Calculations on MgPd2Sb [P63/mmc] with DFT-r2SCAN yield a volume of 17.9 Å³/atom.

When BaSe3 (P-421m) is measured, the volume is 28.15 Å³/atom (diffraction). Calculations on barium triselenide (BaSe3) [P-42_1m] with DFT-PBEsol yield a volume of 26.9 Å³/atom.

Calculations on Ba6Ge2NH [P2_1/c] with r2SCAN+rVV10 yield a volume of 32.1 Å³/atom.

Calculations on Cu4SnSiS6 [Cm] with DFT-r2SCAN yield a volume of 18.7 Å³/atom.

With DFT-PBEsol, we obtain for Hf2TiW3C2 [P3m1] (+2.25% biaxial strain in the (0001) plane) a volume of 15.1 Å³/atom.

With DFT-r2SCAN, we obtain for Ca3Mg2Au2P4 [P-3m1] a volume of 21.2 Å³/atom.

Calculations on Ba2Si5N8 [Pmn21] with DFT-r2SCAN yield a volume of 12.6 Å³/atom.

With DFT-r2SCAN, we obtain for K2Hf3Pd9P7 [P-6] a volume of 16.5 Å³/atom.

Calculations on Sr2IrGe [R3m] with DFT (LDA) yield a volume of 31.1 Å³/atom.

Calculations on C8H6Se2 [P21/c] with r2SCAN+D4 yield a volume of 12.2 Å³/atom.

Calculations on In6AlAs6Bi [R3m] with DFT-PBEsol yield a volume of 28.7 Å³/atom.

With r2SCAN+rVV10, we obtain for PdSiSe3 [C2/m] a volume of 23.9 Å³/atom.